First-principles data

When AuMg<sub>2</sub>Eu (space group Cmcm) is calculated with PBEsol, the V/N is 23.8 Å3/atom.
We ran r2SCAN+SOC on Zn<sub>2</sub>LaSb (space group P4/mmm) and found that its V/N is 23.9 Å3/atom.
When KScS2 (R-3m) is measured, the volume is 22.76 Å³/atom (292 K, diffraction). When KScS2 (space group R-3m) is calculated with PBEsol, the V/N is 22.3 Å3/atom.
Measurements on BaPbO3 (C2/m) find a volume of 15.47 Å³/atom (diffraction). We ran PBEsol on BaPbO3 (space group R3m) and found that its V/N is 15.7 Å3/atom.
When Fe5SiAs (space group P4/mmm) is calculated with PBEsol, the V/N is 11.9 Å3/atom.
We ran EAM (force field) on Au<sub>2</sub>Ta<sub>3</sub> (space group I4/mmm) (remark: doubtful: it relaxed to a cell whose proportions differ from the given one's by over 8%) and found that its V/N is 18.2 Å3/atom.
When Ni<sub>2</sub>VSi<sub>2</sub> (space group I4/mmm) is calculated with r²SCAN, the V/N is 12.3 Å3/atom.
When Ta<sub>2</sub>TiSb (space group P4<sub>2</sub>/mmc) is calculated with HSE06, the V/N is 18.0 Å3/atom.
When Pb2CoPuO8 (space group P2/m) is calculated with r²SCAN, the V/N is 12.9 Å3/atom.
When TiSi<sub>2</sub>N<sub>4</sub> (space group Fd-3m) is calculated with r²SCAN, the V/N is 9.2 Å3/atom.
Experimentally, PdSn2 (I41/acd) has a volume of 21.37 Å³/atom (diffraction). We ran r²SCAN on PdSn2 (space group Fm-3m) and found that its V/N is 22.8 Å3/atom.
We ran HSE03 on Sn<sub>4</sub>GePb<sub>3</sub> (space group Pmm2) and found that its V/N is 36.1 Å3/atom.
Experimentally, MnBaO3 (P63/mmc) has a volume of 13.03 Å³/atom (diffraction). When MnBaO<sub>3</sub> (space group P-6m2) is calculated with r²SCAN, the V/N is 12.9 Å3/atom.
We ran r²SCAN on Al<sub>9</sub>Ir<sub>3</sub>Sc<sub>2</sub> (space group Cmcm) and found that its V/N is 15.9 Å3/atom.
We ran r2SCAN+rVV10 on RuAs<sub>4</sub> (space group I222) (without spin polarization) and found that its V/N is 20.4 Å3/atom.
When AgCuGa2Se4 (space group I-4) is calculated with r²SCAN, the V/N is 23.3 Å3/atom.
When Al<sub>4</sub>Y<sub>2</sub>Sr<sub>6</sub>O<sub>15</sub> (space group C2) is calculated with r²SCAN, the V/N is 14.4 Å3/atom.
We ran r2SCAN+U on AuV3O6 (space group P21/c) and found that its V/N is 11.3 Å3/atom.
We ran r²SCAN on ordered Mg<sub>0.25</sub>Zn<sub>0.75</sub>SiN<sub>2</sub> (space group C2) and found that its V/N is 10.3 Å3/atom.
When BiCuNi (space group P4/nmm) is calculated with r²SCAN, the V/N is 16.7 Å3/atom.
When Cu<sub>2</sub>RuO<sub>5</sub> (space group I4mm) is calculated with vdW-DF2, the V/N is 17.2 Å3/atom.
When CuSr<sub>2</sub>O<sub>2</sub>I (space group R-3m) (under biaxial strain of -2.4% in the (0001) plane) is calculated with PET-MAD-S 1.6 (machine-learned potential), the V/N is 23.1 Å3/atom.
We ran r²SCAN on Pt7SnGe2 (space group I4/mmm) and found that its V/N is 16.4 Å3/atom.
When PbSnSr<sub>6</sub>NF (space group F-43m) is calculated with SevenNet-0 (machine-learned potential), the V/N is 29.8 Å3/atom.
When InGeTe<sub>3</sub> (space group R-3) is calculated with r2SCAN+rVV10, the V/N is 31.8 Å3/atom.
As measured, BeNaSb (P63/mmc) has a volume of 23.10 Å³/atom (diffraction). We ran r²SCAN on BeNaSb (space group P6<sub>3</sub>/mmc) and found that its V/N is 23.1 Å3/atom.
We ran r2SCAN+rVV10 on NaInSb2 (space group P-421m) and found that its V/N is 35.3 Å3/atom.
We ran r2SCAN+U+rVV10 on NH<sub>4</sub>MgPO<sub>4</sub>·H<sub>2</sub>O (space group Pc) (without spin polarization) and found that its V/N is 8.2 Å3/atom.
When InPdSb (space group F-43m) is calculated with r2SCAN+rVV10, the V/N is 22.3 Å3/atom.
When HS<sub>2</sub>IO<sub>8</sub> (space group P2<sub>1</sub>/c) is calculated with r2SCAN+rVV10, the V/N is 13.6 Å3/atom.
We ran r2SCAN+U on MoNa<sub>3</sub>O<sub>4</sub> (space group Pmn2<sub>1</sub>) and found that its V/N is 15.5 Å3/atom.
When SnIn<sub>3</sub> (space group I4/mmm) is calculated with r²SCAN, the V/N is 26.6 Å3/atom.